Computed values

| compound | space group | system | lab value | theory | result |
|---|---|---|---|---|---|
| BiZr$_{2}$Te | P$\bar{6}$m2 | - | - | r2SCAN | density 8.48 g cm⁻³; decomposition energy (negative if stable) 86 meV per atom; crystal binding energy relative to isolated atoms 4.66 eV atom⁻¹; D(E$_{F}$) 0.98 per eV per atom |
| HgAgMgLi | F$\bar{4}$3m | - | - | r2SCAN | magnetization M 0.00 μB per atom |
| Li2CaPbO4 | I-42m | - | - | RPBE | mean atomic volume 13.9 A^3/atom |
| Ag$_{2}$BaTe$_{2}$ | Pnma | - | - | r2SCAN+rVV10 | average electron effective mass 0.49 m₀ |
| CoSr$_{2}$O$_{3}$F | Fmm2 | - | CoSr2O3F (alloy, I4/mmm): ordered moment 3.18 μB (for Co, 3 K, neutron powder diffraction) | r2SCAN+U+rVV10 | largest local moment 2.86 μ_B; magnetic polarization J 0.00 T; ferromagnetic stabilization energy relative to the lowest competing magnetic order -151 meV per magnetic atom |
| Pt$_{2}$NaH$_{6}$ | P4/mmm | - | - | r2SCAN | formation energy -0.20 eV atom⁻¹ |
| In2SeS | Pmn21 | +1.6% biaxial strain in the (001) plane | - | HSE06@PBE | computed energy gap 2.02 eV |
| Rb$_{2}$SeBr$_{2}$F$_{4}$ | I4/mmm | - | - | r2SCAN+rVV10 | G-modulus 3 GPa; Young's modulus 10 GPa |
| zinc-blende InP | F$\bar{4}$3m | -1% axial strain in the [111] direction | - | PET-OMat-S+D3(BJ) (machine-learned potential) | minimum optical phonon frequency ω$_{min}$ at the Γ point (imaginary modes negative) 298.0 cm^-1 |
| PtNiO$_{2}$ | R$\bar{3}$m | double counting: fixed, kelvin: 600 | - | PBEsol+DMFT at 600 K with no U on the anions and a fixed double counting | smaller of the magnetic-ion shares of the valence and conduction band edge states in DMFT, taken as 0 when no gap exists or a wide band sets it 0.0 % |
| Zr$_{2}$Cd$_{5}$Se$_{4}$Cl$_{10}$ | P2 | - | - | r2SCAN+rVV10 | density 4.04 g cm⁻³; decomposition energy (negative if stable) 23 meV per atom; crystal binding energy relative to isolated atoms 3.51 eV atom⁻¹ |
| MgRb$_{2}$H$_{4}$ | Pnma | - | - | a fit to the RPA's screening (on r2SCAN's bands) | range-separation parameter 1.14 Å⁻¹ |
| Pt$_{4}$BaGe$_{12}$ | Im$\bar{3}$ | - | - | a learned potential, quasi-harmonic to first order, on a structure that the potential relaxed and DFT didn't | average linear thermal expansion coefficient at 300 K (machine-learning potential) 9.5 ppm/°C; linear thermal expansivity α averaged over 300–1000 K with a machine-learned force field 9.9 ppm/°C; thermodynamic Grüneisen parameter at 300 K computed with a machine-learned interatomic potential 1.57; thermal pressure coefficient at 300 K from a machine-learning potential 3.25 MPa/K; α$_{a}$(300 K) from a machine-learned interatomic potential 9.5 ppm/°C; b-axis CTE at 300 K (ML potential) 9.5 ppm/°C |
| ZnCaPCl | P6$_{3}$mc | - | - | HSE06 | computed energy gap 2.49 eV |
| Cd$_{2}$K | Imma | temperature: 100 | - | self-consistent phonons (a learned potential corrected by r2SCAN, on DFT's structure as the potential relaxed it when warm) | static ω$_{min}$ in the supercell (SCPH, r2SCAN-corrected ML potential, T = 100 K) 23 cm^-1; static frequency of the softest cell-doubling mode at 100 K (SCPH, r2SCAN-corrected potential) 25 cm^-1; static ω(Γ) of the lowest optical branch at T = 100 K (SCPH, ML potential corrected to r2SCAN) 47 cm^-1; σ^A (100 K, SCPH, r²SCAN-corrected ML potential) 0.23; volume at 100 K from SCPH with an r2SCAN-corrected machine-learned potential 31.54 A^3/atom; vibrational free energy at 100 K from SCPH with an r2SCAN-corrected potential 2.5 meV per atom |
| CdB2O4 | P21/c | - | - | r2SCAN | density 4.43 g cm⁻³; decomposition energy (negative if stable) 34 meV per atom; crystal binding energy relative to isolated atoms 5.77 eV atom⁻¹ |